## LiAsSe2 [Cc]
r2SCAN+rVV10 results
ρ_calc: 4.54 g/cm^3
decomposition energy (negative if stable): -22 meV per atom
atomization energy per atom: 3.16 eV per atom

## La2Zn7Ga [P-4m2, tetragonal], neutral vacancy on the La sublattice, calculated in a cell of 30 atoms
DFT (r2SCAN) results
density of states N(E) averaged over approximately EF ± 0.4 eV: 0.496 states/eV per atom

## V2GeN [R-3m, rhombohedral]
DFT (r2SCAN) results
maximum sphere-projected spin moment: 1.20 μ_B

## CoFI [P2_1/m, monoclinic]
rVV10 results
bulk modulus: 24 GPa

## Ce2CoGe [P21/m]
DFT (r2SCAN) results
volume per atom: 22.2 Å³/atom

## P-1 In4Sn3O12(001) on R-3c Al2O3(0001)
r2SCAN+rVV10 with HSE06 band edges results
hole barrier from the film into the substrate: -0.177 eV
electron barrier from the substrate into the film: -5.59 eV

## Mg5Pd2AuIn2 [P4/mbm, tetragonal]
DFT (r2SCAN) results
interband ε2 at 3 eV: 5.7
interband ε2 at 5 eV: 2.7

## K2MnBr5 [I4mm, tetragonal]
r2SCAN+U+rVV10 results
avg. spin mag. moment per Mn (own + induced): 4 μ_B

## Ba2Bi2O5 [P21/c], Ba vacancy, in the growth that favours it most
r2SCAN with HSE06 band edges results
energy of defect formation with the Fermi level at the gap centre: 0.96 eV

## Ru5Ir3 [Pmm2, orthorhombic]
DFT (r2SCAN) results
C44: 145 GPa
C55: 202 GPa
C66: 147 GPa

## BiMg2GaO6 [R3, rhombohedral]
DFT (r2SCAN) results
volume per atom: 10.9 Å³/atom

## Ba4N2HI [R-3m, rhombohedral]
hybrid DFT (HSE06) results
calculated Eg: 2.00 eV

## Pt3Au/a-ZrO2
r2SCAN with HSE06 band edges results
remark: a learned potential made the glass; doubtful
p-type barrier height: 2.89 eV

## tetragonal PtS
hybrid DFT (HSE06) results
calculated Eg: 1.63 eV
expt.: optical gap = 0.8 eV (tetragonal, B17, polycrystal)

## CuAgSn4 [C2/c, monoclinic]
DFT (r2SCAN) results
real part ε1 of the complex permittivity for 633 nm light: -26
ε″(633 nm): 28

## gamma-Ca2SiO4 [Pnma, orthorhombic]
DFT (PBEsol) results
minimum optical phonon frequency ω_min at the Γ point (imaginary modes negative): 74.97 cm⁻¹
relative permittivity εr (electronic contribution, averaged over directions): 3.026
directionally averaged long-wavelength refractive index: 1.740
expt.: refractive index = 1.645 (powder, at 589 nm, middle principal value, petrographic microscope)

## BaMgPF [P4/nmm, tetragonal], conduction electrons
HSE06 + spin-orbit coupling results
largest ratio of power factor to scattering time at 300 K: 3.1 ×10¹⁰ W/(m K² s)
largest ratio of power factor to scattering time at 600 K: 8.7 ×10¹⁰ W/(m K² s)
largest ratio of power factor to scattering time at 900 K: 17 ×10¹⁰ W/(m K² s)

## ordered Hf0.5Zr0.5Se3 [P-1, triclinic]
r2SCAN+D3(BJ) results
CBM effective mass: 0.42 m₀

## SrCuSb [P6_3/mmc, hexagonal]
r2SCAN+SOC results
volume per atom: 26.1 Å³/atom

## MnSb3(PO4)6 [P1]
r2SCAN+U results
magnetization: 0.11 T

## ScZrSi2Sb2 [P4mm, tetragonal]
DFT (r2SCAN) results
density of states N(E) averaged over approximately EF ± 0.2 eV: 0.414 states/eV per atom

## Mg5In2 [Ibam, orthorhombic], neutral vacancy on the In sublattice, at the In-rich extreme
DFT (r2SCAN) results
formation energy of the unrelaxed defect: 1.51 eV

## VPtS3Se [Pm, monoclinic], in the unit cell of SnPtS3Se
PBEsol+DMFT results
largest screened d-shell local moment in the paramagnetic phase: 1.213 μ_B
largest instantaneous d-electron local moment: 2.022 μ_B
quasiparticle mass enhancement 1/Z: 2.209

## Nb2Te3 [C2/m]
r2SCAN+rVV10 results
average vibrational frequency of the niobium atoms: 161 cm⁻¹
average vibrational frequency of the tellurium atoms: 128 cm⁻¹

## W2Mo3N5 [P-6m2]
hybrid DFT (HSE06) results
calculated Eg: 0.00 eV

## Li4PbCoO6 [C2]
hybrid DFT (HSE06) results
calculated Eg: 2.91 eV

## BeCdSi2P4 [I-4, tetragonal], Li atom occupying a Cd lattice site
hybrid DFT (HSE06) results
transition level ε(-1/0) measured from the VBM: 0.05 eV
transition level ε(-1/0) measured down from the CBM: 2.01 eV

## Ag3Cu7(110) surface [Pmmm, orthorhombic], t_film = 6.1 Å
DFT (PBEsol) results
remark: doubtful: the cells may differ in a second way, such as a distortion that only some of them made, so their differences needn't come from the stated change
work function Φ: 4.71 eV

## Y2RuO6 [P2_1/c, monoclinic]
DFT (r2SCAN) results
elastic shear modulus: 46 GPa
Young's modulus: 116 GPa

## Y3Sc3Ni2 [Pmc2_1, orthorhombic]
DFT (r2SCAN) results
remark: the magnetic order is undecided
net spin moment: 0.09 μB/atom

## K2AgVSe4 [Fddd, orthorhombic]
r2SCAN and r2SCAN+rVV10 results
remark: has imaginary modes
high-frequency relative permittivity: 5.49
ionic part of the relative permittivity: 2.86
refractive index: 2.34
optical anisotropy Δn: 0.335
reflectance in the transparent region below the gap: 0.161
electronic contribution to the polarizability: 32.0 Å³ per formula unit

## C17H18N4S [P-1, triclinic]
r2SCAN+rVV10 results
mean Bader basin volume V_Bader of C: 10.4 Å^3
mean Bader basin volume V_Bader of H: 6.2 Å^3
mean Bader basin volume V_Bader of N: 12.3 Å^3
mean Bader basin volume V_Bader of S: 32.2 Å^3